crystal; symmetry; case; functional; calculated energy gap [eV]; observed
tetragonal F2H4LuSc; I4/mmm; keeping the LuAlH4F2 lattice; DFT-HSE06; 3.35; -
HgSeTe (50% Te); P3221; substitutionally disordered alloy; DFT-HSE06; 1.15; -
ScAm2TaO6; P21/c; -; DFT-HSE06; 1.24; -
monoclinic Mo2Se6Ti; C2/m; -; DFT-HSE06; 0.00; -
CrPd6Ag; P4/mmm; -; DFT-r2SCAN; 0.00; -
tetragonal Al4Cu4HfPd4Ti2Zr; I-42m; -; SCAN+rVV10; 0.00; -
orthorhombic O3TiTl2; Pnma; -; DFT-HSE06; 2.82; -
orthorhombic PbSe3Sr2; Immm; -; r²SCAN+rVV10; 2.30; -
MgGa4Al4; I4/mmm; -; DFT-r2SCAN; 0.00; -
HgZn2Se3; Cc; -; DD-r²SCANH with spin-orbit coupling; 1.49; -
monoclinic lead zirconate; P21/m; -; DFT-HSE06; 3.87; -
cubic SrF2; Fm-3m; -; HSE06+D3; 9.13; -
tetragonal Al3CuN5P; I-42m; -; DD-r²SCANH with spin-orbit coupling; 3.43; -
trigonal Mo3NO; P-3m1; -; DFT-r2SCAN; 0.00; -
cubic Ni3Pb; Pm-3m; -; DFT-r2SCAN; 0.00; -
monoclinic C10H10Cl4N2Pt; C2/m; -; DD-PBE0; 3.00; -
orthorhombic Bi2CaIn2Sn(0 1 0) surface; Pmc21; slab thickness = 10.7 Å; N12; 0.00; -
tetragonal GaPdY2; P4/mmm; -; DFT-r2SCAN; 0.00; -
triclinic Cr6LaLu3O24; P-1; -; DFT-HSE06; 3.92; -
orthorhombic Ba5Ga6O14; Cmc21; -; DFT-HSE06; 4.56; -
bcc chromium; -; -; DFT-r2SCAN; 0.00; band gap 0 eV (a metal, no gap)
Ta3Cr; Immm; -; DFT-r2SCAN; 0.00; -
orthorhombic CuF11Pd2; Ibam; -; DFT-HSE06; 0.00; -
rhombohedral As2B5In3P6; R3m; -; AM05; 0.00; -